Computed values

Formula	Symmetry	Case	experiment	Method	Result
Cs2HgGeO4	C2, no. 5	-	-	r2SCAN+rVV10	net magnetic moment μ 0.0 μ_B/atom
CaIn2P2	P6_3/mmc, no. 194	-	-	DD-RSH-CAM with spin-orbit coupling	calculated DD-RSH-CAM direct–fundamental gap difference E_g,dir − E_g 0.18 eV
Dy4MgO4Cl6	R-3m	-	-	r2SCAN+rVV10	formation energy -3.3 eV/atom
PrPd2Hg4Tl3	I4/mmm, no. 139	-	-	a learned potential, Reuss's bound at 300 K, on a structure that the potential relaxed and DFT didn't	MLFF Reuss bound on the bulk modulus at T = 300 K 64.8 GPa
Ba3GeO	Imma, no. 74	-	Ba3GeO (orthorhombic inverse perovskite, Pnma): band gap = 0.58 eV (ceramic, 300 K, diffuse reflectance)	HSE	calculated energy band gap 0.3 eV
ordered Ge0.1Si0.9	R3m, no. 160	neutral silicon monovacancy (site 8 of 9), 40-site supercell, μ_Ge at the Ge-rich limit	-	PET-OMAD-S (machine-learned potential)	defect formation enthalpy ΔH_f 3.0 eV
WTaC2	P3m1	-	-	GGA-PBEsol	calculated energy band gap 0.0 eV
Fe2TaIn	Fm-3m, no. 225	-	-	r²SCAN	calculated density 11.27 g/cm3; energy relative to the most stable decomposition products 99 meV atom⁻¹; E_coh per atom 4.88 eV/atom; electronic density of states at the Fermi level N(E_F) 0.36 per eV per atom
AuS2I	P-1, no. 2	-	-	r2SCAN+D4	calculated density 5.77 g/cm3
CsGeF3	R3m	-	-	r²SCAN	average electron effective mass 0.88 mₑ
bcc tantalum metal	-	(001)-plane biaxial strain: +1%	unstrained Ta (Im-3m): volume = 18.01 Å³/atom (diffraction)	GGA-PBE	average volume per atom 18 Å^3/atom
CaEu4Br4F6	I4mm, no. 107	-	-	r²SCAN	calculated density 5.95 g/cm3; energy relative to the most stable decomposition products 36 meV atom⁻¹; E_coh per atom 4.87 eV/atom